formula, space group, system, theory, remark, result, lab value
BaPtP, P21/c, -, r²SCAN+rVV10, -, energy above the convex hull 20 meV per atom; cohesive energy 5.20 eV/atom; DOS at the Fermi level 0.04 per eV per atom; γ_band 0.27 mJ/(mol K²); ρ_calc 8.12 g/cm3; ΔEf with SOC -1.216 eV/atom, "BaPtP (P213): Sommerfeld coefficient = 2.7 mJ/(mol K²) (from 2.0 to 3.2 K, from the heat capacity, on a polycrystal)"
Ta8V3CrIr4, Pm-3m, -, PBEsol+DMFT, -, linear specific heat coefficient γ 27.02 mJ/(mol K²), -
MoCrB, Pnma, -, DFT (r2SCAN), -, energy above the convex hull 35 meV per atom; cohesive energy 5.42 eV/atom; DOS at the Fermi level 0.62 per eV per atom; γ_band 4.41 mJ/(mol K²); ρ_calc 8.25 g/cm3, -
CrMnRhZn, F-43m, -, DFT (r2SCAN), -, energy above the convex hull 25 meV per atom; cohesive energy 3.71 eV/atom; DOS at the Fermi level 0.35 per eV per atom; γ_band 3.32 mJ/(mol K²); ρ_calc 8.24 g/cm3, -
CaGd2O4, Fd-3m, -, DFT (r2SCAN), -, phonon entropy at 50 K 12.6 J/(mol K); phonon entropy at 100 K 43.4 J/(mol K); phonon entropy at 200 K 109.2 J/(mol K); phonon entropy at 298 K 163.1 J/(mol K); phonon entropy at 600 K 274.4 J/(mol K); phonon entropy at 1000 K 361.2 J/(mol K), -
Mg4In3Bi4, Immm, -, r²SCAN+rVV10, -, energy above the convex hull 76 meV per atom; cohesive energy 2.43 eV/atom; DOS at the Fermi level 0.32 per eV per atom; γ_band 8.2 mJ/(mol K²); ρ_calc 6.91 g/cm3; ΔEf with SOC -0.105 eV/atom, -
Y3RhIr2ZnIn2, Amm2, -, DFT (r2SCAN), -, energy above the convex hull 19 meV per atom; cohesive energy 5.04 eV/atom; DOS at the Fermi level 0.66 per eV per atom; γ_band 14.04 mJ/(mol K²); ρ_calc 9.49 g/cm3; ΔEf with SOC -0.772 eV/atom, -
CuGa5O8, F-43m, -, DFT (r2SCAN), -, energy above the convex hull 82 meV per atom; cohesive energy 4.76 eV/atom; DOS at the Fermi level 0.21 per eV per atom; γ_band 7.0 mJ/(mol K²); ρ_calc 6.22 g/cm3, -
"tantalum niobium zirconium oxide glass (Nb/(Ta+Nb+Zr) = 0.33, Zr/(Ta+Nb+Zr) = 0.07)", -, -, r²SCAN+rVV10, a learned potential made the glass, vibrational contribution to the entropy at room temperature 2.41 k_B per atom; zero-point energy per atom 71.6 meV per atom, -
SrMgPd2Zn, I-4m2, -, DFT (r2SCAN), -, energy above the convex hull 53 meV per atom; cohesive energy 3.21 eV/atom; DOS at the Fermi level 0.33 per eV per atom; γ_band 3.95 mJ/(mol K²); ρ_calc 6.24 g/cm3, -
TiRuNiAl, F-43m, on the lattice of TiFeNiAl, PBEsol+DMFT, -, linear specific heat coefficient γ 8.128 mJ/(mol K²), -
ZrTiGe, I4/mmm, -, PBEsol+DMFT, -, linear specific heat coefficient γ 9.387 mJ/(mol K²), -
KCeAuTe3, P21/m, -, r²SCAN+rVV10, -, cohesive energy 3.83 eV/atom; DOS at the Fermi level 0.55 per eV per atom; γ_band 7.74 mJ/(mol K²); ρ_calc 6.23 g/cm3; ΔEf with SOC -1.067 eV/atom, -
Pu3F8, Pm-3m, -, r²SCAN+U, -, energy above the convex hull 89 meV per atom; DOS at the Fermi level 0.75 per eV per atom; γ_band 19.6 mJ/(mol K²); ρ_calc 7.77 g/cm3; electronic density of states N(EF) with SO coupling 0.75 per eV per atom, -
Hf3Nb2In3, Immm, -, DFT (r2SCAN), -, energy above the convex hull 43 meV per atom; cohesive energy 5.05 eV/atom; DOS at the Fermi level 0.70 per eV per atom; γ_band 13.20 mJ/(mol K²); ρ_calc 10.75 g/cm3; ΔEf with SOC -0.159 eV/atom, -
HfMn2AsP, Pmmn, 2 + 2 superlattice, PBEsol+DMFT, -, linear specific heat coefficient γ 12.825 mJ/(mol K²), -
Rb2LiVO4, Cmc21, -, DFT (r2SCAN), -, heat capacity Cv at 50 K 52.0 J/(mol K); heat capacity Cv at 100 K 89.6 J/(mol K); heat capacity Cv at 200 K 132.8 J/(mol K); heat capacity Cv at 298 K 156.0 J/(mol K); heat capacity Cv at 600 K 184.8 J/(mol K); heat capacity Cv at 1000 K 193.6 J/(mol K), -
Y3InS2, P63/mmc, "element: In, at: M", "r²SCAN, harmonic, at constant volume", -, lattice specific heat at 298 K in the harmonic approximation (r2SCAN) 139.8 J/(mol K), -
La3NiGa3Ge2, P-62m, -, DFT (r2SCAN), -, energy above the convex hull 107 meV per atom; cohesive energy 4.36 eV/atom; DOS at the Fermi level 0.49 per eV per atom; γ_band 10.44 mJ/(mol K²); ρ_calc 6.90 g/cm3, -
Mn3Co2RuAs3, Amm2, -, DFT (r2SCAN), -, energy above the convex hull 46 meV per atom; cohesive energy 4.09 eV/atom; DOS at the Fermi level 0.48 per eV per atom; γ_band 10.17 mJ/(mol K²); ρ_calc 8.19 g/cm3, -
ScRh6P4, P-6, -, DFT (r2SCAN), -, energy above the convex hull 46 meV per atom; cohesive energy 5.52 eV/atom; DOS at the Fermi level 0.39 per eV per atom; γ_band 10.2 mJ/(mol K²); ρ_calc 8.48 g/cm3, -
Fe5Ni, Cmmm, -, DFT (r2SCAN), -, energy above the convex hull 8 meV per atom; cohesive energy 4.71 eV/atom; DOS at the Fermi level 0.52 per eV per atom; γ_band 7.38 mJ/(mol K²); ρ_calc 8.05 g/cm3, -
Li6H5F, C2/m, -, PET-OMAD-S (machine-learned potential), doubtful, average linear thermal expansion coefficient at room temperature 27.07 ppm/°C; mean Gruneisen parameter ⟨γ⟩ (300 K) 1.177; constant-pressure heat capacity at room temperature 181.9 J/(mol K); entropy at 298.15 K 128.3 J/(mol K), -
Sr3In2Sn4, C2/m, -, DFT (r2SCAN), -, energy above the convex hull 62 meV per atom; cohesive energy 3.14 eV/atom; DOS at the Fermi level 0.38 per eV per atom; γ_band 8.10 mJ/(mol K²); ρ_calc 5.43 g/cm3; ΔEf with SOC -0.566 eV/atom, -